Computed values

HSE06 gives rock-salt CsCl (space group Fm-3m) a calculated bandgap of 6.25 eV. As measured, CsCl (Pm-3m) has a band gap of 8.3 eV.
r²SCAN predicts that trigonal Rb2K6Au2O (space group P-31m, no. 162) has a V/N of 46.7 Å^3/atom.
r²SCAN gives Ge in place of Si at the interface of Er3Si5(11-21) on Si(001) (1.69×10¹⁴ per cm²) (remark: an idealized interface; this method failed its lab check) an n-type Schottky barrier height of 0.58 eV and a hole Schottky barrier height of 0.20 eV.
HSE06 gives rhombohedral GaAlAsP (space group R3m, no. 160) a calculated bandgap of 2.10 eV.
r²SCAN predicts that Ba2Pt6GaP (space group R-3m) has an unscreened Drude plasma energy of 2.15 eV, a smallest principal value of unscreened ħω_p of 1.18 eV, a lowest volume plasmon energy E_p of 11.36 eV, a solar absorptance of an opaque sample of 48 %, a luminous transmittance of a 10 nm thick film of 25 % and a width of the hyperbolic region of 0.00 eV.
rev-vdW-DF2 gives monoclinic Cd2Hg2ZnS5 (space group Cm, no. 8) (remark: doubtful: it includes the strain energy of another functional's geometry) a ΔH_f of -0.52 eV per atom.
r²SCAN predicts that rhombohedral Ti2Pt2GeC (space group R3m, no. 160) (remark: doubtful) has an orientationally averaged electronic relative permittivity ε_r,∞ of 19.14 and a zero-frequency electronic refractive index (directional average) of 4.375.
r²SCAN predicts that hexagonal Ba2PdAl3 (space group P63/mmc, no. 194) has a ⟨V_Bader⟩(Ba) of 27.3 Å³, a ⟨V_Bader⟩(Pd) of 29.9 Å³ and a ⟨V_Bader⟩(Al) of 22.9 Å³.
mBEEF gives rhombohedral MnCo2Al4 (space group R-3m, no. 166) a mean density of states in a window of roughly ±0.2 eV centred on E_F of 0.384 states/eV per atom, a near-E_F spin polarization of -21.96 % and a largest atomic spin magnetic moment of 3.186 μ_B.
r²SCAN predicts that cubic Li2Ca (space group Fd-3m, no. 227) has a ⟨V_Bader⟩(Li) of 4.9 Å³ and a ⟨V_Bader⟩(Ca) of 35.0 Å³.
r²SCAN+rVV10 predicts that a film of InP(110) (F-43m) on BaTiO3(010) (Amm2) has a work of separation (WoS) of 1.12 J m⁻², a minimum interfacial distance of 2.22 angstrom and an interface dipole Δ of 1.56 eV.
r²SCAN predicts that Hf2PdSb3 (space group P-4m2) has a (1/ρ)(dρ/dT) at 300 K of 0.35 % per K, a volume resistivity at 77 K of 8.4 uOhm cm, a ρ_wire (8 nm, 300 K, best of three axes) of 51 uOhm cm, a current-weighted electron mean free path at 300 K of 5.2 nm, a τ_Drude (300 K) of 7.4 fs and a Wiedemann–Franz estimate of κ_e at T = 300 K of 17 W m⁻¹ K⁻¹.
r²SCAN gives hexagonal La3AuGeS7 (space group P63, no. 173) a static k value of 15.6.
r²SCAN gives orthorhombic LaYRhGa (space group Amm2, no. 38) a calculated bandgap of 0.00 eV.
r²SCAN+U predicts that Ag4Cu3F10 (space group Immm) has a total magnetic moment per atom of 0.00 Bohr magnetons per atom.
r²SCAN gives La3Ni6Zn5 (space group Immm) a V/N of 16.9 Å^3/atom.
r²SCAN+DMFT at 600 K with J = 0.44 eV and a fixed double counting gives tetragonal NbCo2 (space group P4/mmm, no. 123) (j: 0.44, double counting: fixed, bands: r2scan, kelvin: 600) a relative DMFT spectral weight of the magnetic ions at the poorer gap edge (taken as 0 for no gap or a gap set by a wide band) of 0.00 %.
r²SCAN+U predicts that Zn2CoWO6 (space group R3) (at 300 K) has a frequency below which phonons contribute 50% of κ_L of 69 cm-1 and a frequency below which phonons contribute 90% of κ_L of 274 cm-1.
r²SCAN predicts that tetragonal Pd4AgAl (space group P4/mmm, no. 123) has a bulk elastic modulus of 160 GPa.
PET-OMat-S (machine-learned potential) gives hexagonal MnSe (space group P63/mmc, no. 194) (remark: not the ground state) a ΔH_f of -0.38 eV per atom. Experiment gives MnSe (Fm-3m) a formation enthalpy of -154.9 kJ/mol.
Stillinger-Weber (force field) gives trigonal Zn5S4Te (space group P3m1, no. 156) a lowest q = 0 optical phonon frequency ν_opt (minus sign if imaginary) of 24.39 cm-1.
r²SCAN predicts that BaGa2O4 (space group Ama2) (at 300 K) has a lattice thermal conductivity along the a axis of 1.4 W m⁻¹ K⁻¹, a lattice thermal conductivity along the b axis of 1.1 W m⁻¹ K⁻¹ and a lattice thermal conductivity along [001] of 1.1 W m⁻¹ K⁻¹.
r²SCAN predicts that Hf2Pd2In (space group P4/mbm) has a L* of 77, an a* of 1, a CIELAB b* of 0.00 and a CIELAB chroma C* of 1.
LMBJ gives α-Mg2C3 (under biaxial strain of +1% in the (001) plane) a calculated bandgap of 2.32 eV.
r²SCAN gives orthorhombic MgHfTa (space group Cmme, no. 67) a ρ of 10.3 g/cm³.
r²SCAN predicts that tetragonal HfPdGa2 (space group P4/mmm, no. 123) has a L* of 77, an a* of 1, a CIELAB b* of 5 and a CIELAB chroma C* of 5.
r²SCAN predicts that orthorhombic CuAu8In2 (space group Immm, no. 71) has a L* of 86, an a* of 5, a CIELAB b* of 6 and a CIELAB chroma C* of 8.
r²SCAN predicts that orthorhombic SrAg2 (space group Imma, no. 74) has a reflectivity (450 nm) of 66 %, a reflectivity (550 nm) of 66 %, a reflectivity (633 nm) of 63 % and a reflectivity (650 nm) of 63 %.
r²SCAN gives orthorhombic Zn2Ga8Sn (space group Cmmm, no. 65) a ⟨V_Bader⟩(Zn) of 17.1 Å³, a ⟨V_Bader⟩(Ga) of 20.1 Å³ and a ⟨V_Bader⟩(Sn) of 26.9 Å³.
r²SCAN gives monoclinic La3O3(AsO4) (space group C2/m, no. 12) a ⟨V_Bader⟩(La) of 19.5 Å³, a ⟨V_Bader⟩(As) of 7.7 Å³ and a ⟨V_Bader⟩(O) of 15.7 Å³.
r²SCAN shifted to the HSE06 gap gives PtSi3P2 (space group P1) a calculated excess of the optical onset over the energy gap of 0.73 eV, a lowest photon energy with direct absorption coefficient α_dir ≥ 10 μm⁻¹ of 2.05 eV, a direct absorption coefficient at 589 nm of 13 per μm and an ideal solar cell efficiency η (thickness L = 0.5 μm, direct absorption) of 13.8 %.
r²SCAN gives Rb3LiPu2O9 (space group P-3m1) an energy offset ΔE to the next same-spin valence band of 0.00 eV.